Simulation summary

## monoclinic NaTlCo₂Cl₆ (C2/c)
r2SCAN+U+rVV10 results
distance to the convex hull: 88 meV/atom
density: 3.43 g cm⁻³
ΔHf (incl. SOC): -1.188 eV/atom

## In4Ga3N6Sb (R3m)
r²SCAN results
density: 6.356 g cm⁻³
average distance from each atom to its closest neighbor: 2.095 Å
a: 3.392 Å
cell length c: 68.77 Å
average nearest-neighbor distance at the 4-coordinate N site: 2.095 Å

## Sr2PtSn6 (P-3m1)
r²SCAN results
density of states at the Fermi energy: 0.41 per eV per atom

## triclinic MnSb₄O₁₂ (P1)
r2SCAN+U results
average on-site plus induced spin moment μs per Mn: 3 Bohr magnetons

## tetragonal Sc₄AgCd₃ (P4/mmm), (104) surface plane
r²SCAN results
work function φ: 3.90 eV

## CdGa2Cl4 (Pbam)
r2SCAN+rVV10 results
c-axis electron effective mass: 0.33 m0
me* along a: 0.77 m0
b-axis electron effective mass: 8.9 m0

## hexagonal SrRh₃B₂ (P6/mmm)
r²SCAN results
abs. cross section per particle volume (small sphere in water, 400–700 nm): 18 μm²/μm³
abs. cross section per particle volume (small sphere in water, 700–1350 nm): 5.6 μm²/μm³

## monoclinic Ba₃ScNp₂O₉ (Cm)
r²SCAN results
distance to the convex hull: 22 meV/atom
atomisation energy per atom: 6.40 eV/atom
density: 7.45 g cm⁻³

## monoclinic Bi(NO₃)₃ (P2₁/c)
r2SCAN+rVV10 results
zz component of the Bi electric-field-gradient tensor in its principal axis system: 11.0 ×10²¹ V/m²
asymmetry parameter η of the Bi EFG tensor: 0.90
absolute value of the nuclear quadrupole coupling constant of bismuth: 112 MHz
max. NQR freq. (Bi): 17.4 MHz

## calcite-type AlBO3 (R-3c)
r²SCAN results
mean Al on-site force constant: 296 N/m
mean B on-site force constant: 647 N/m
mean O on-site force constant: 394 N/m

## monoclinic Cu₂HgIn₂S₅ (Cm)
r2SCAN + spin-orbit coupling results
remark: The undoped crystal's own electrons and holes change the coefficient by 10 μV/K or more up to 10¹⁹ per cm³ at 300 K, up to 10²⁰ at 600 K and up to 10²⁰ at 900 K, and the second set's often at heavier doping and lower temperature too. Those values, of which some even have their sign reversed, hang on the gap, and on giving electrons and holes the same relaxation time. r2SCAN can close a real gap
Seebeck coefficient S of the undoped material in its most conductive direction at 300 K: 28 μV K⁻¹
Seebeck coefficient S of the undoped material in its most conductive direction at 600 K: 23 μV K⁻¹
Seebeck coefficient S of the undoped material in its most conductive direction at 900 K: 11 μV K⁻¹
undoped Seebeck coefficient along the second-best conducting direction at 300 K: -78 μV K⁻¹
undoped Seebeck coefficient along the second-best conducting direction at 600 K: -84 μV K⁻¹
undoped Seebeck coefficient along the second-best conducting direction at 900 K: -87 μV K⁻¹

## post-perovskite NaZnF3 (Cmcm)
r²SCAN results
E_form: -2.76 eV/atom
experiment: NaZnF3 (Pnma): formation enthalpy -1341 kJ/mol (powder, 298 K, quantitative DTA of the reaction NaF + ZnF2)

## orthorhombic Bi₄Zr₃O₁₂ (Ccc2)
HSE results
mean atomic volume: 15.1 Å³/atom

## monoclinic Ho₂Si₄CN₆ (P2₁/c), H interstitial, in the growth that favours it most
r2SCAN with HSE06 band edges results
formation energy (charge +1, Fermi level at VBM): -0.88 eV
formation energy (charge -1, Fermi level at VBM): 4.55 eV

## YZn(111) [Pm3̄m] deposited on Mg₂NF(100) [I4₁/amd]
r2SCAN+rVV10 results
remark: this method failed a lab check: work of separation
work of separation: 1.29 J/m^2

## rhombohedral LiScS₂ (R3̄m), at 300 K
r²SCAN results
percentage ratio of third-order to harmonic forces under classical thermal sampling: 19
four-phonon scattering as a percentage of all scattering of heat-carrying phonons: 18
tunnelling contribution as a percentage of thermal conductivity: 4

## orthorhombic ScMg₅Pd₂ (Immm)
r²SCAN results
zz component of the Sc electric-field-gradient tensor in its principal axis system: 4.62 ×10²¹ V/m²
asymmetry parameter η of the Sc EFG tensor: 0.04
absolute value of the nuclear quadrupole coupling constant of scandium: 24.6 MHz
max. NQR freq. (Sc): 5.27 MHz
zz component of the Pd electric-field-gradient tensor in its principal axis system: 1.64 ×10²¹ V/m²
asymmetry parameter η of the Pd EFG tensor: 0.54

## tetragonal Zn₄S₂SeTe (I4̄), Sb at the Se position, 1 in 5
GAM results
remark: doubtful: it includes the strain energy of another functional's geometry
substitutional energy: 2.35 eV

## cubic SrCaSn (F4̄3m), (110) surface plane, 8.2 Å film
GGA-PBEsol results
E_vac − E_CBM: 3.23 eV

## rhombohedral MgMnO₂ (R3̄m), at 600 K
r2SCAN+U results
heat-carrier mean free path (median): 8.8 nm
median phonon group velocity (heat-carrying modes): 4.2 km/s
median lifetime of the phonons responsible for heat conduction: 2.1 ps

## trigonal RbCr(SeO₄)₂ (P3̄)
r²SCAN results
me* (∥ ab): 5.2 m0
c-axis electron effective mass: 38 m0

## trigonal ordered CdSe₀.₅S₀.₅ (P3m1), at 300 K
r2SCAN+rVV10 results
frequency at which the normalised accumulated lattice thermal conductivity reaches 50%: 29 cm-1
frequency at which the normalised accumulated lattice thermal conductivity reaches 90%: 65 cm-1

## Mg2NiO4 (Imma), at 300 K
r2SCAN+U results
grain-interior phonon thermal conductivity parallel to a at 100 nm grain size: 20 W/mK
lattice contribution to the thermal conductivity along b within one grain of size 100 nm: 14 W/mK
lattice contribution to the thermal conductivity along c within one grain of size 100 nm: 13 W/mK

## tetragonal Ag₂MgGaTe₄ (I4̄)
r2SCAN+rVV10 results
E_form: -0.35 eV/atom